First-principles data

r²SCAN run on Ag2LiInBr2Cl4 (space group P1) finished: cell volume per atom = 25.5 Å³ per atom
r2SCAN+rVV10 run on La2SbTe (space group R-3m) finished: cell volume per atom = 34.3 Å³ per atom
rev-vdW-DF2 run on Ta2MoS4Se2 (space group P-6m2), -3% (0001) biaxial strain finished: cell volume per atom = 19.2 Å³ per atom
PBEsol run on Sn3SiSe8 (space group C222) finished: cell volume per atom = 26.4 Å³ per atom
r²SCAN run on La3Fe4Ga4 (space group I-43m) finished: cell volume per atom = 20.6 Å³ per atom
r2SCAN+U run on rutile-type VF2 finished: cell volume per atom = 12.5 Å³ per atom [measured: volume = 12.44 Å³/atom (diffraction)]
r²SCAN run on Lu2Fe3Ru (space group P63/mmc) finished: cell volume per atom = 16.2 Å³ per atom
PET-OMat-S+D3(BJ) (machine-learned potential) run on Al3BN2P2 (space group P-4m2), +1.6% (001) biaxial strain finished: cell volume per atom = 12.9 Å³ per atom